Simulation summary

Task: estimate the r2SCAN result for Al2CdSeS3 (P1, triclinic).
Answer: upper limit of the phonon spectrum 492 cm⁻¹, ω_LO,max at Γ 492 cm⁻¹, average phonon frequency 238 cm⁻¹, T_D derived from the average phonon frequency 458 K, largest frequency gap in the phonon band structure 47 cm⁻¹ and zero-point vibrational energy (ZPVE) 44.4 meV atom⁻¹

Task: estimate the HSE06 result for Nb5Se4 (I4/m) (+1% biaxial strain in the (110) plane).
Answer: computed band-gap energy 0.00 eV
When unstrained Nb5Se4 (I4/m) is measured, the band gap is 0 eV (a metal, no gap).